1. silver tin antimonide (AgSnSb) in F-43m, uniaxial strain ε = +1.5% along [001]: r2SCAN (remark: doubtful) softest optical mode frequency at q = 0 (negative if unstable) 28.30 cm⁻¹
2. Na₂SeI₄ in I4/mmm: SevenNet-0 (machine-learned potential) softest optical mode frequency at q = 0 (negative if unstable) -27.75 cm⁻¹
3. Cs2LiAuF6 in I4/mmm, +6.75% shear strain between [110] and [001]: r²SCAN+D3(BJ) softest optical mode frequency at q = 0 (negative if unstable) 59.59 cm⁻¹, average ε_∞ 2.619, long-wavelength refractive index n_∞ averaged over polarisation directions 1.618
4. In3GaSeS3 in Pm: PBEsol (remark: doubtful: it relaxed to a cell whose proportions differ from the given one's by over 8%) softest optical mode frequency at q = 0 (negative if unstable) 43.04 cm⁻¹, average ε_∞ 11.21, long-wavelength refractive index n_∞ averaged over polarisation directions 3.348
5. rutile RuO₂, +3% (110) biaxial strain: PBEsol softest optical mode frequency at q = 0 (negative if unstable) 173.6 cm⁻¹
6. lithium oxide (Li₂O) in P4₂/mnm: r²SCAN+D3(BJ)-ATM softest optical mode frequency at q = 0 (negative if unstable) 142.5 cm⁻¹, average ε_∞ 2.811, long-wavelength refractive index n_∞ averaged over polarisation directions 1.677, birefringence (n_e − n_o) -0.126; vs experiment: Li2O (Fm-3m): electronic permittivity 2.68 (infrared reflectivity), refractive index 1.64 (at 590 nm)
7. Au2Tl2I3Br5 in P1, +1.5% biaxial strain in the (001) plane: rVV10 softest optical mode frequency at q = 0 (negative if unstable) 22.83 cm⁻¹
8. Mg2La2Pd in I4/mmm, +1.5% biaxial strain in the (001) plane: PBEsol softest optical mode frequency at q = 0 (negative if unstable) 48.13 cm⁻¹
9. CdZnSi2As4 in I-4, +2% biaxial strain in the (100) plane, other dimensions held: PBEsol softest optical mode frequency at q = 0 (negative if unstable) 60.16 cm⁻¹
10. ilmenite-type ZnSiO₃, uniaxial strain ε = -0.75% along [1-100]: MACE-MPA-0 (machine-learned potential) softest optical mode frequency at q = 0 (negative if unstable) 128.1 cm⁻¹
11. Ti₂N₂O in C2/m: HSE06 softest optical mode frequency at q = 0 (negative if unstable) 126.8 cm⁻¹
12. Heusler ScCu₂In: PET-OMat-S (machine-learned potential) softest optical mode frequency at q = 0 (negative if unstable) 114.0 cm⁻¹
13. hafnium zirconium oxide (HfZrO₄) in P-4m2, under +1.5% shear between [001] and [110]: r2SCAN softest optical mode frequency at q = 0 (negative if unstable) 82.71 cm⁻¹, isotropic average of the lattice thermal conductivity tensor at room temperature 3.543 W/(m·K), lattice contribution to the thermal conductivity normal to the c axis at room temperature 3.856 W/(m·K), c-axis component of the lattice thermal conductivity tensor at room temperature 2.917 W/(m·K), κ_l,avg (300 K, no isotope scattering) 3.547 W/(m·K)
14. Mg₄Sc₅Al intermetallic in P4/mmm: PBEsol softest optical mode frequency at q = 0 (negative if unstable) 80.69 cm⁻¹
15. zirconium sulfide (ZrS₃) in P2₁/m, uniaxial strain ε = +2.25% along [100]: r²SCAN+D3(BJ) softest optical mode frequency at q = 0 (negative if unstable) 82.46 cm⁻¹
16. CoNi₃Al₂ intermetallic in P4mm: MACE-MPA-0 (machine-learned potential) softest optical mode frequency at q = 0 (negative if unstable) 121.8 cm⁻¹